Calculated properties

When wolframite-type magnesium tungsten oxide [P2/c] is calculated with G0W0 with the Bethe-Salpeter equation (from r²SCAN), the calculated G0W0+BSE optical gap is 4.30 eV, the lowest direct excitonic transition energy from G₀W₀ and the Bethe–Salpeter equation is 4.34 eV and the calculated E_b of the optical-gap exciton is 1.08 eV. When it is measured, the band gap is 4.95 eV (77 K, excitation threshold of thermally stimulated luminescence).
When triclinic Ba3Si2B6O16 [P-1] is calculated with G0W0 with the Bethe-Salpeter equation (from r²SCAN), the calculated G0W0+BSE optical gap is 7.14 eV, the lowest direct excitonic transition energy from G₀W₀ and the Bethe–Salpeter equation is 7.23 eV and the calculated E_b of the optical-gap exciton is 1.54 eV.
When tetragonal ZrP2S6 [P42/m] is calculated with G0W0 with the Bethe-Salpeter equation (from r²SCAN) (remark: estimated for the indirect exciton, with the direct one at 2.86 eV), the calculated G0W0+BSE optical gap is 2.51 eV.